Simulation summary

SeO2 (selenium dioxide) in Pmc21, +1% uniaxial strain along [010] by r2SCAN+D4 => computed smallest direct gap 4.490 eV
TiHf2S4Se2 in Cm by DFT (LDA) (remark: doubtful: the gap is so narrow that the bands may be crossed or inverted) => computed smallest direct gap 0.744 eV
Bi4S3O4 in Amm2 by hybrid DFT (HSE06) => computed smallest direct gap 2.398 eV
Nb3VSe10 in Pm by BEEF-vdW (remark: doubtful: the gap is so narrow that the bands may be crossed or inverted) => computed smallest direct gap 0.024 eV
Hf4N4At3Br in Fmm2 by r2SCAN+D3(BJ) => computed smallest direct gap 1.607 eV
cesium strontium fluoride Cs2SrF4 in I4/mmm, -0.5% biaxial strain in the (001) plane by r2SCAN+rVV10+SOC => computed smallest direct gap 6.511 eV
Cs5CuO2Te in P4/mmm by r2SCAN+rVV10 => computed smallest direct gap 0.768 eV
(110)-oriented Ca2CdAsBi surface in Cmc21, 8.6 Å film by hybrid DFT (HSE06) => computed smallest direct gap 0.787 eV
Ag2Cs4AsP in Amm2 by hybrid DFT (HSE06) => computed smallest direct gap 1.655 eV, hole mass (harmonic mean over directions) 1.195 m_e
C4H10Cl2N10Zn in C2/c, +2.4% biaxial strain in the (001) plane by ωB97X => computed smallest direct gap 10.50 eV
Ga2S3 (gallium(III) sulfide) in R-3c by r2SCAN0 => computed smallest direct gap 2.752 eV; vs expt.: Ga2S3 (monoclinic, Cc): band gap 3.05 eV (single crystal, 300 K, thermoreflectance)
Cs-Sr-Bi compound CsSrBi in P4/nmm, at 3 GPa by DD-RSH-CAM => computed smallest direct gap 1.898 eV
chalcopyrite ZnGeSb2, -3% biaxial strain in the (001) plane by revPBE0 => computed smallest direct gap 1.059 eV, energy relative to the unstrained cell 14.80 meV/atom, mean in-plane stress, positive in tension -2.770 GPa
lithium silver lead chloride LiAgPb2Cl6 in R3 by DD-r2SCANH => computed smallest direct gap 5.577 eV, median energy of the optical transitions 9.185 eV
RbKHgO2 in I4mm by M06-SX => computed smallest direct gap 3.875 eV
Sn3ZrS3Se5 in P3m1 by HSE03 => computed smallest direct gap 1.448 eV
La2Si2O7 (lanthanum disilicate) in C2/m, at 10 GPa by DFT (LDA) => computed smallest direct gap 4.668 eV
ZrHgCu2Se2Te2 in Fmm2, +2% biaxial strain in the (100) plane by DFT (r2SCAN) => computed smallest direct gap 0.548 eV
Al2Ga2ZnMgO8 in Imm2, -1% biaxial strain in the (001) plane by GW (G₀W₀@r2SCAN) => computed smallest direct gap 6.205 eV, median energy of the optical transitions 14.24 eV
Sn2HgSe2Te in P3m1, on the lattice of PbSn2Se2Te by optB86b-vdW (remark: doubtful: the gap is so narrow that the bands may be crossed or inverted) => computed smallest direct gap 0.698 eV
Mg3N2 in P63/mmc, +1% biaxial strain in the (0001) plane by revPBE0 => computed smallest direct gap 3.170 eV; vs expt.: unstrained Mg3N2 (Ia-3): band gap 2.8 eV
LiCu2BiS4 in I-42m, +1.5% biaxial strain in the (001) plane by hybrid DFT (HSE06) (remark: doubtful) => computed smallest direct gap 0.257 eV
PbS2 (lead(IV) sulfide) in P21/c by r2SCANh+SOC => computed smallest direct gap 1.630 eV
strontium tungsten sulfide SrWS4 in I41/a by PBE0+SOC => computed smallest direct gap 2.805 eV, shear modulus (Hill average) 10.30 GPa, Young's modulus (Hill average) 27.98 GPa, elastic constant C11 56.29 GPa, elastic constant C12 27.95 GPa, elastic constant C13 24.46 GPa